First-principles data

According to r2SCAN+rVV10, AuMn$_{2}$RbAs$_{2}$ (I4/mmm) has a magnetic moment of 0.00 μB/atom. According to DFT (r2SCAN), zinc-blende InP (F-43m) (+2% biaxial strain in the (111) plane) has an electron effective mass of 0.06 m_e. Measurements on unstrained InP (F-43m) find an electron mass of 0.077 m_e (at Γ). According to DFT (r2SCAN), K3LiBe2F8 (P-3m1) has a magnetic moment of 0.00 μB/atom. At the r2SCAN+rVV10 level, Li$_{2}$C$_{6}$Te (P$\bar{3}$m1) shows a formation energy of -0.31 eV/atom. According to DFT (PBEsol), anatase TiO2 (I41/amd) has a formation energy of -3.16 eV/atom. Measurements on it find a formation enthalpy of -912.5 kJ/mol, or -3.152 eV/atom (anatase, 298 K). According to DFT (r2SCAN), VKBr$_{6}$ (C2/c) has a volume of 29.9 Å³/atom. At the DFT (r2SCAN) level, Pt$_{4}$SbTe$_{3}$Cl (R$\bar{3}$m) shows a theoretical band gap of 0.00 eV. According to DFT (PBEsol), Be2Os(CN)6 (Immm) has a static dielectric constant of 4.4. At the r2SCAN+rVV10 level, RhSc$_{2}$H$_{2}$ (I4/mmm) shows a share of sunlight that a flat surface absorbs of 50 %, a plasmonic quality −ε1/ε2 at 633 nm of 0.11, a reflectance at 633 nm of 44 % and a contrast of the reflectance between polarisations at 633 nm of 8 points. At the hybrid DFT (HSE06) level, a nanosheet of ZnPTe$_{3}$ (C2/m) (2 layers) shows a theoretical band gap of 1.02 eV. At the DFT (PBE) level, Sc3NiC4 (Immm) shows a density of 4.47 g/cm³, an energy above competing phases of -18 meV/atom, a cohesive energy of 6.51 eV/atom and a states at Fermi level of 0.27 per eV per atom. At the r2SCAN+D4 level, CuI (Cmme) shows a density of 5.84 g/cm³. Measurements on CuI (cubic, F-43m) find a density of 5.67 g/cm³ (298 K). At the hybrid DFT (HSE06) level, AlSeCl$_{7}$ (R3m) shows a theoretical least direct gap of 3.84 eV. At the DFT (r2SCAN) level, YNaTe$_{2}$ (R$\bar{3}$m) shows a density of 4.80 g/cm³, an energy above competing phases of -103 meV/atom and a cohesive energy of 4.02 eV/atom. According to r2SCAN+rVV10, Cu$_{3}$Pt (Pm$\bar{3}$m) has a share of sunlight that a flat surface absorbs of 32 %. According to DFT (r2SCAN), RuNb$_{2}$ (I4/mmm) has a density of 9.60 g/cm³, a cohesive energy of 6.61 eV/atom and a states at Fermi level of 0.80 per eV per atom. At the DFT (PBEsol) level, AlSb (F-43m) shows a Poisson's ratio (Hill average) of 0.273, a longitudinal speed of sound in a polycrystal of 4.681 km/s, a transverse speed of sound in a polycrystal of 2.614 km/s and an elastic Debye temperature of 280.9 K. Measurements on AlSb (F-43m) find a Poisson's ratio of 0.33 (zincblende), a longitudinal speed of sound of 4.85 km/s (298 K), a transverse speed of sound of 2.84 km/s and a Debye temperature of 292 K (zincblende, 300 K). According to DFT (r2SCAN), Rh4Ge3Sb6Te3 (R3) has a theoretical band gap of 0.29 eV. According to DFT (r2SCAN), Bi$_{6}$Mn$_{6}$Li (P$\bar{6}$2m) has a density of 8.76 g/cm³, an energy above competing phases of 45 meV/atom, a cohesive energy of 2.73 eV/atom and a states at Fermi level of 0.40 per eV per atom. At the the study of a defect (r2SCAN+rVV10, against HSE06's band edges) level, interstitial H in anorpiment (As2S3) (P-1) shows a defect's formation energy in mid-gap, under the growth that favours it of 1.54 eV. According to DFT (PBEsol), Li$_{8}$SeO$_{3}$ (Pm$\bar{3}$m) has a mean electronic relative permittivity of 3.518, a long-wavelength refractive index (mean over directions) of 1.876 and a birefringence (extraordinary less ordinary index) of 0.000. According to hybrid DFT (HSE06), Li$_{6}$NCl$_{3}$ (R$\bar{3}$) has a theoretical least direct gap of 3.84 eV. According to hybrid DFT (HSE06), Ta$_{2}$Hf$_{3}$Mg$_{2}$O$_{13}$ (P$\bar{1}$) (no spin) has a volume of 13.8 Å³/atom. At the DFT (PBEsol) level, AuLaGe (P6$_{3}$mc) (+1.6% uniaxial strain along [0001], other dimensions held) shows an energy relative to the unstrained cell of 1.775 meV/atom and a uniaxial stress, positive in tension of 1.425 GPa. At the DFT (r2SCAN) level, CoBaS$_{2}$ (I$\bar{4}$2d) shows a volume of 23.8 Å³/atom. In the lab, CoBaS2 (Cmme) shows a volume of 23.35 Å³/atom (295 K, diffraction). At the DFT (r2SCAN) level, AsTeI (P3m1) shows an electronic permittivity of 15.50. According to rev-vdW-DF2, a nanosheet of Sb$_{2}$S$_{3}$ (R$\bar{3}$m) (2 layers) has a cleavage energy of 0.32 J/m2. According to HSEsol, AlBP$_{2}$ (P$\bar{4}$m2) (at 5 GPa) has a theoretical smallest direct gap of 1.279 eV. At the r2SCAN+rVV10 level, TaSnCuS$_{5}$ (P2$_{1}$/m) shows a density-of-states mass of the electrons of 1.18 mₑ, an electron mass in the lightest direction of 0.22 mₑ, an electrons' distance to the next band at their edge of 0.09 eV, a density-of-states mass of the holes of 2.84 mₑ, a hole mass in the lightest direction of 0.47 mₑ and a holes' distance to the next band at their edge of 0.26 eV. At the r2SCAN+rVV10 level, CsKSe3 (Cmc21) shows a density of 3.98 g/cm³ and a cohesive energy of 2.91 eV/atom. According to DFT (PBE), PtTe (P$\bar{6}$m2) (remark: without LO-TO splitting) has a highest zone-center phonon of 64 cm-1. As measured, PtTe (R-3m) has a highest zone-centre phonon of 185.1 cm⁻¹ (film, Raman). According to hybrid DFT (HSE06), PdNa$_{2}$K$_{2}$H$_{4}$ (Cmcm) has a theoretical least direct gap of 1.68 eV.